Simulation summary

When BaSi7P10 (P1) is calculated with r²SCAN-L, the theoretical smallest direct gap is 1.123 eV.
When GaScLi2Te4 (I-4) is calculated with DD-r²SCANH, the theoretical smallest direct gap is 2.866 eV.
When zinc-blende ZnSe (F-43m) (started as zinc blende) is calculated with HSE, the theoretical smallest direct gap is 2.471 eV. Experimentally, ZnSe (F-43m) has a band gap of 2.82 eV.
When Cd6Te5Se (Cm) is calculated with WC, the theoretical smallest direct gap is 0.387 eV.
When MgZn5Se2Te4 (P3m1) is calculated with PBEsol0, the theoretical smallest direct gap is 2.269 eV.
When monoclinic NiP2 (C2/c) is calculated with M06-SX (remark: doubtful: the k-points may have missed a band edge, or a crossing of bands), the theoretical smallest direct gap is 1.700 eV. Measurements on it find an optical gap of 0.73 eV (300 K, direct).
When In2BiSbTe6 (Pm) (+3% biaxial strain parallel to (001)) is calculated with HSE06+D3(BJ), the theoretical smallest direct gap is 0.714 eV.
When Al5In2As4Sb3 (R3m) is calculated with HSE, the theoretical smallest direct gap is 0.381 eV.
When C2H6Te2 (P2_12_12_1) is calculated with LC-ωPBE, the theoretical smallest direct gap is 8.331 eV.
When wurtzite BeO (P6_3mc) (+1% biaxial strain parallel to (10-10)) is calculated with HSE, the theoretical smallest direct gap is 9.396 eV. In experiments on unstrained BeO (P63mc), the band gap is 10.6 eV.
We ran EV93 on cubic CdO2 (Pa-3) and found that its theoretical smallest direct gap is 1.947 eV.
We ran mBEEF on CrF6 (R-3) (-0.75% biaxial strain parallel to (11-20)) and found that its theoretical smallest direct gap is 1.976 eV.
We ran HSE on the (010) surface of Cd4HgTe5 (Cm) (6.9 Å film) and found that its theoretical smallest direct gap is 2.039 eV. In the lab, bulk Cd4HgTe5 (alloy, F-43m) shows a band gap of 1.05 eV (300 K, optical transmission).
When Sn3CdPb2S6 (C2/m) is calculated with HSE, the theoretical smallest direct gap is 0.747 eV and the median energy of the optical transitions is 2.983 eV.
We ran r²SCAN on chalcopyrite SnCdAs2 ((110) biaxial strain, ε∥ = +1.6%, ε⊥ = 0) (remark: doubtful: the gap is so narrow that the bands may be crossed or inverted) and found that its theoretical smallest direct gap is 0.032 eV. In experiments on unstrained SnCdAs2 (chalcopyrite, I-42d), the band gap is 0.26 eV (0 K).
We ran BEEF-vdW on Bi2Cs2O5 (P1) (uniaxial ε_[100] = -2.25%, ε⊥ = 0) and found that its theoretical smallest direct gap is 1.653 eV.
We ran PBEsol+U on CaMgSi2N4 (I-4) and found that its theoretical smallest direct gap is 3.904 eV.
We ran HSE on Hf7Pb2O16 (R-3) (under +5.4% shear between [1-100] and [0001]) and found that its theoretical smallest direct gap is 4.823 eV, its energy relative to the unstrained cell is 11.42 meV/atom and its shear stress is 5.408 GPa.
When PbLaSbO6 (P312) (keeping the LaSnSbO6 lattice) is calculated with r²SCAN, the theoretical smallest direct gap is 3.183 eV.
We ran HLE17 on NbScO4 (I4_1/amd) and found that its theoretical smallest direct gap is 3.644 eV. In experiments on NbScO4 (monoclinic wolframite-type, P2/c), the band gap is 4.8 eV (powder, UV-vis diffuse reflectance).
When NbAlBa2O6 (Pmmm) (keeping the Pb2AlNbO6 lattice) is calculated with HSE, the theoretical smallest direct gap is 2.022 eV.
We ran HSE on RbTe (Pbam) and found that its theoretical smallest direct gap is 1.726 eV.
We ran r²SCAN0 on LiNbO3-type TaLiO3 ([1-100] axis strained uniaxially by +1%) and found that its theoretical smallest direct gap is 6.392 eV. Experimentally, unstrained TaLiO3 (R3c) has a smallest direct gap of 4.9 eV (298 K).
We ran DFT-LDA on a (010) slab of KCNS (Pbcm) (6.6 Å thin film) and found that its theoretical smallest direct gap is 4.217 eV.